{"compound": "B1 lead telluride", "method": "DFT-r2SCAN", "bulk elastic modulus [GPa]": 42, "lab value": "bulk modulus = 39 GPa (cubic, 298 K)"}
{"compound": "Pb8Bi", "space_group": "#139", "method": "DFT-r2SCAN", "bulk elastic modulus [GPa]": 45}
{"compound": "Sc2TeSe2", "space_group": "Immm", "method": "r²SCAN+rVV10", "bulk elastic modulus [GPa]": 49}
{"compound": "ordered Ge0.875Si0.125O2", "space_group": "#47", "method": "DFT-r2SCAN", "bulk elastic modulus [GPa]": 258}
{"compound": "Sr2Co2O5", "space_group": "#46", "method": "DFT-HSE06", "bulk elastic modulus [GPa]": 104}
{"compound": "TlSmSe2", "space_group": "#166", "method": "r²SCAN+rVV10", "bulk elastic modulus [GPa]": 44}
{"compound": "rock-salt LaS", "space_group": "Fm-3m", "method": "DFT (LDA)", "bulk elastic modulus [GPa]": 96, "lab value": "bulk modulus = 83 GPa (fcc)"}
{"compound": "TaAlAg4", "space_group": "#216", "method": "DFT-PBEsol", "bulk elastic modulus [GPa]": 133}
{"compound": "zircon-type scandium arsenate", "method": "DFT-r2SCAN", "bulk elastic modulus [GPa]": 162}
{"compound": "K2Ce(PO4)2", "space_group": "#14", "method": "DFT-r2SCAN", "bulk elastic modulus [GPa]": 57, "lab value": "bulk modulus = 52 GPa (monoclinic, high-pressure powder XRD)"}
{"compound": "Ti3Si3Mo2Ru4", "space_group": "#139", "method": "SevenNet-0 (machine-learned potential)", "bulk elastic modulus [GPa]": 226}
{"compound": "ScHf2N3", "space_group": "Immm", "method": "DFT-r2SCAN", "bulk elastic modulus [GPa]": 260}
{"compound": "CaNiAg", "space_group": "#74", "method": "DFT-PBEsol", "bulk elastic modulus [GPa]": 84}
{"compound": "Ti7B10C2", "space_group": "#166", "method": "DFT-r2SCAN", "bulk elastic modulus [GPa]": 259}
{"compound": "Mg4RhPtSi2", "space_group": "#187", "method": "DFT-r2SCAN", "bulk elastic modulus [GPa]": 105}
{"compound": "La2AsSe", "space_group": "C2/c", "method": "PET-OMat-S (machine-learned potential)", "bulk elastic modulus [GPa]": 66}
{"compound": "NbZn2Al", "space_group": "P4/mmm", "method": "DFT-r2SCAN", "bulk elastic modulus [GPa]": 137}
{"compound": "NbPt2Co", "space_group": "#123", "method": "DFT-PBEsol", "bulk elastic modulus [GPa]": 276}
{"compound": "Ca5PdO6", "space_group": "#12", "method": "DFT-r2SCAN", "bulk elastic modulus [GPa]": 124}
{"compound": "CaZn2", "space_group": "#74", "method": "HSE06+D3", "bulk elastic modulus [GPa]": 52}
{"compound": "Ag2AuAlF6", "space_group": "#12", "method": "DFT-r2SCAN", "bulk elastic modulus [GPa]": 59}
{"compound": "AcAg2BS4", "space_group": "I222", "method": "PET-OMat-S (machine-learned potential)", "bulk elastic modulus [GPa]": 68}
{"compound": "HoAgTe2", "space_group": "P-421m", "method": "r²SCAN+rVV10", "bulk elastic modulus [GPa]": 49}
{"compound": "K3ScTe3", "space_group": "C2/m", "method": "r²SCAN+rVV10", "bulk elastic modulus [GPa]": 16}
{"compound": "CaMg2In8", "space_group": "#12", "method": "DFT-r2SCAN", "bulk elastic modulus [GPa]": 43}
{"compound": "LaIrAs", "space_group": "#109", "method": "DFT-r2SCAN", "bulk elastic modulus [GPa]": 125}
{"compound": "Zn4SSe2Te", "space_group": "#65", "method": "DFT-PBEsol", "bulk elastic modulus [GPa]": 80}
{"compound": "Al2Si8C9O", "space_group": "Cm", "method": "r²SCAN+rVV10", "bulk elastic modulus [GPa]": 214}
{"compound": "Ba4CoCuSi6", "space_group": "#42", "method": "DFT-PBEsol", "bulk elastic modulus [GPa]": 60}
{"compound": "C13H14ClN5", "space_group": "#2", "method": "r²SCAN+rVV10", "bulk elastic modulus [GPa]": 13}
{"compound": "Cr4Co11H15", "space_group": "#87", "method": "DFT-r2SCAN", "bulk elastic modulus [GPa]": 145}
{"compound": "HfZrTa2Ge2", "space_group": "I4mm", "method": "MACE-MPA-0 (machine-learned potential)", "bulk elastic modulus [GPa]": 156}